Computed values

According to PBEsol, antiperovskite Ti3TlC has an atomic volume of 14.9 Å^3/atom.
When LiZnN (F-43m) is measured, the band gap is 1.98 eV (photoacoustic spectroscopy). According to r2SCAN, LiZnN in F-43m has a computed energy gap of 1.05 eV.
According to r²SCAN+rVV10, Tl4Mn3Se5 in Cm has a signed distance to the hull of all other phases (positive above) of 28 meV per atom and an electronic density of states at the Fermi level N(E_F) of 0.00 per eV per atom.
According to r²SCAN+rVV10 with independent particles and r²SCAN+rVV10's gap, where absorption reaches 1 per μm, BiSBr in Pnma (remark: by direct transitions alone, 0.15 eV above the indirect gap) has an optical absorption edge taken at α = 1 μm⁻¹ of 2.17 eV.
As measured, RbOs2O6 (Fd-3m) has a volume of 14.34 Å³/atom (2 K, diffraction). According to PET-MAD-S 1.6 (machine-learned potential), β-pyrochlore RbOs2O6 has an atomic volume of 14.3 Å^3/atom.
At the SevenNet-0 (machine-learned potential) level, TiMoCu2 in P-6m2 shows an E_form of 0.10 eV atom⁻¹.
At the r2SCAN level, NaCu2W2Cl9 in P-6 shows a computed lowest direct bandgap of 1.79 eV.
At the r²SCAN level, as-grown diamond (C) with 10^19 cm⁻³ B doping (growth temperature 900 °C) shows a log₁₀ of the valence-band hole concentration in cm⁻³ of 17.80, a base-10 logarithm of the equilibrium solubility in cm⁻³ of 18.71 and a supersaturation (μ − μ_sat) of 0.121 eV.
At the WC level, bct Sn in I4/mmm shows a N(E) within ~0.2 eV of E_F of 0.532 states/eV per atom, an avg. Fermi velocity v_F of 15.41 10⁵ m/s, an orientationally averaged unscreened plasma frequency of 11.43 eV, a bare in-plane plasma frequency ω_p,ab of 11.67 eV, a Drude plasma frequency for light polarized along c of 10.92 eV and an orientation-averaged ρλ product of 5.974 10⁻¹⁶ Ω m².
According to r2SCAN, HfZrN2 in P-6m2 has a N(E) within ~0.2 eV of E_F of 0.258 states/eV per atom, an avg. Fermi velocity v_F of 4.812 10⁵ m/s, a Hill-averaged shear modulus G_H of 159.7 GPa, a polycrystalline Young's modulus (Hill) of 399.4 GPa, a stiffness matrix element C11 of 523.6 GPa and a stiffness matrix element C12 of 151.5 GPa.
According to r²SCAN+rVV10, Pt6HgIn5 in P-62m has a spin polarization P of the electric current (P < 0 for minority spin) of 0.0 %, an rms group velocity of electrons at the Fermi energy of 10.17 10⁵ m/s, a smallest unscreened plasma frequency for any polarisation direction of 5.71 eV, a ρλ figure of merit of 13.3 10⁻¹⁶ Ω m², a resistivity × electron MFP, best axis of 12.7 10⁻¹⁶ Ω m² and a highest ρλ among the transport axes of 14.8 10⁻¹⁶ Ω m².
According to r2SCAN, LuScB4 in P6/mmm has an atomic volume of 10.6 Å^3/atom.
At the r²SCAN+U level, LiMn2FeF8 in P-1 shows a crystallographic density D_x of 4.04 g/cm3.
According to r2SCAN, Bi2GeO5 in Cmc21 has an E_form of -1.53 eV atom⁻¹.
At the r²SCAN with the coupling to phonons level, ThPd2Ge2 in P4/nmm shows an electronic specific heat coefficient γ calculated with r2SCAN of 6.18 mJ/(mol K²).
According to phonons alone in PBEsol, at 300 K, BaPt2 in Fd-3m has an electron MFP at 300 K of 8.2 nm.
According to r²SCAN+U, Tl2CuNiCl6 in I4/mmm has a site magnetic moment (max.) of 1.60 μ_B, a magnetization of 0.00 T and a ferromagnetic stabilization energy relative to the lowest competing magnetic order of -3 meV per magnetic atom.
According to r²SCAN with the coupling to phonons, LuRu2Si2 in I4/mmm has an electronic specific heat coefficient γ calculated with r2SCAN of 6.44 mJ/(mol K²).
According to the Bethe-Salpeter equation (on r²SCAN's bands, from G0W0's gap), Cs3AlGe2O7 in C2/c has a computed first bright exciton energy (based on the G0W0 gap) of 5.71 eV.
At the LAK level, YGaN2 in P-4m2 shows a computed direct band gap of 2.304 eV.
When CdAl2S4 (I-4) is measured, the band gap is 4.2 eV (tetragonal, approximate). According to HSE06, defect chalcopyrite CdAl2S4 in I-4 has a computed energy gap of 3.92 eV.
Experimentally, Gd2O3 (C2/m) has a density of 8.298 g/cm³ (monoclinic). According to PBE, B-Gd2O3 has a crystallographic density D_x of 8.18 g/cm3, a signed distance to the hull of all other phases (positive above) of 38 meV per atom and a cohesion energy of 6.77 eV atom⁻¹.
At the r2SCAN level, AgCdInS3 in P1 shows a magnetization M of 0.00 Bohr magnetons per atom.
At the PBE level, CaGeN2 in R-3m shows a computed energy gap of 0.82 eV.
In the lab, BeO (wurtzite, P63mc) shows a band gap of 10.6 eV. At the HSEsol level, BeO in Fm-3m shows a computed direct band gap of 10.61 eV.
At the PBE level, WCuB in Cmcm shows a crystallographic density D_x of 12.85 g/cm3, a signed distance to the hull of all other phases (positive above) of 161 meV per atom, a cohesion energy of 6.14 eV atom⁻¹ and an electronic density of states at the Fermi level N(E_F) of 0.45 per eV per atom.
At the r2SCAN level, LaNiGe in P63/mmc shows an E_form of -0.75 eV atom⁻¹.
According to PBEsol, Na2S in P63mc has a computed lowest direct bandgap of 2.07 eV.
At the r2SCAN level, CsRbO2 in C2221 shows a crystallographic density D_x of 4.29 g/cm3, a signed distance to the hull of all other phases (positive above) of 14 meV per atom and a cohesion energy of 2.90 eV atom⁻¹.
According to PBE+D3(BJ), a sheet of 1T-TiSe2 in P-3m1 (1 layer) has a cleavage energy of 0.57 J/m².
According to r2SCAN, Mg2MnPI3 in Pmm2 has a crystallographic density D_x of 3.66 g/cm3 and a cohesion energy of 2.95 eV atom⁻¹.
At the band alignment in G0W0 (on r²SCAN's bands) level, the (0001) surface of AlAsO3 in R-3 shows a surface quasiparticle ionisation energy (IE) from G_0W_0 of 7.61 eV and a surface G0W0 electron affinity of 1.13 eV.